revTPSS run on ordered AgIn0.5Al0.5Te2 (No. 82) finished: average volume per atom = 32 Å³ per atom
r2SCAN+rVV10 run on Br2 Cl4 Rb2 Se1 (No. 139) finished: average volume per atom = 29 Å³ per atom
r2SCAN meta-GGA run on Cs1 K1 O3 Pb1 (No. 63) finished: average volume per atom = 21 Å³ per atom
r2SCAN meta-GGA run on fluorite-type cobalt disilicide (No. 225) finished: average volume per atom = 13 Å³ per atom; vs measured: volume = 12.87 Å³/atom (diffraction)